Computed values

## tetragonal SrRh<sub>2</sub>Sn<sub>2</sub> [I4/mmm], (101) face, 8.2 Å film
DFT (PBEsol) results
specific surface energy: 1.2 J m-2

## rhombohedral KAcTe<sub>2</sub> [R-3m]
r2SCAN shifted to the HSE06 gap + SOC results
calculated absorption onset energy minus bandgap: 0.47 eV
direct absorption onset at α = 10 μm⁻¹: 2.95 eV
direct contribution to the absorption coefficient at 589 nm: 0.00 per μm
ideal PCE at 0.5 μm absorber thickness (direct transitions only): 6.9 %

## triclinic Mn<sub>2</sub>O(PO<sub>4</sub>) [P-1]
r2SCAN+U results
E<sub>hull</sub>: 33 meV/atom
theoretical density: 3.87 g/cm3

## orthorhombic CaO<sub>2</sub> [Pna2<sub>1</sub>]
hybrid DFT (HSE06) results
a-axis lattice constant: 7.078 Å
unit-cell parameter b: 3.591 Å
lattice constant c: 5.895 Å
theoretical density: 3.195 g/cm3
mean nearest-neighbour distance: 1.768 Å
experimental value: a = 7.103, b = 3.594, c = 5.926 Å (synchrotron powder X-ray diffraction, on the paper's own axes); CaO2 (I4/mmm): density = 3.23 g/cm³

## ZrCo4Sn [F-43m]
DFT (r2SCAN) results
theoretical density: 8.860 g/cm3
mean nearest-neighbour distance: 2.575 Å
a-axis lattice constant: 6.939 Å
avg. NN distance at the Co site (6 neighbors): 2.453 Å

## hexagonal V<sub>5</sub>Ge<sub>3</sub> [P6<sub>3</sub>/mcm], (0001) face, terminated by a half layer of V over V<sub>3</sub>Ge<sub>3</sub>
DFT (r2SCAN) results
sphere-integrated magnetisation of the outermost vanadium atoms: 1.73 μB

## monoclinic MgZnGa [C2/m]
DFT (r2SCAN) results
volume per atom: 17 Å^3/atom

## tetragonal FeGe [I4/mmm]
r2SCAN + SOC results
total spin magnetisation (μ₀M_spin): 0.95 T
experimental value: FeGe (cubic B20, P213): saturation moment per atom = 0.5 μB

## monoclinic La<sub>2</sub>ZnGa<sub>2</sub> [C2/m]
DFT (r2SCAN) results
elastic modulus c<sub>44</sub>: 52.1 GPa
elastic modulus c<sub>55</sub>: 18.6 GPa
elastic modulus c<sub>66</sub>: 36.0 GPa
elastic modulus c<sub>15</sub>: -8.0 GPa
elastic modulus c<sub>25</sub>: 6.6 GPa
elastic modulus c<sub>35</sub>: 5.1 GPa

## rhombohedral InGeTe<sub>3</sub> [R-3], Sb<sub>Te</sub>
hybrid DFT (HSE06) results
transition level ε(1-/1+) measured from the VBM: 0.69 eV
transition level ε(1-/1+) measured down from the CBM: 0.45 eV

## Pr5CuBi3 [P63/mcm]
r2SCAN+rVV10 results
remark: 4f levels left out
calculated band-gap energy (incl. SOC): 0.00 eV

## KNdS2 [R-3m], Nd vacancy
r2SCAN+rVV10 with HSE06 band edges results
remark: further charges may be stable
number of unpaired non-4f electrons (q = +3): 0.00
number of unpaired non-4f electrons (q = +1): 0.00
number of unpaired non-4f electrons (q = -2): 1
number of unpaired non-4f electrons (q = -3): 0.00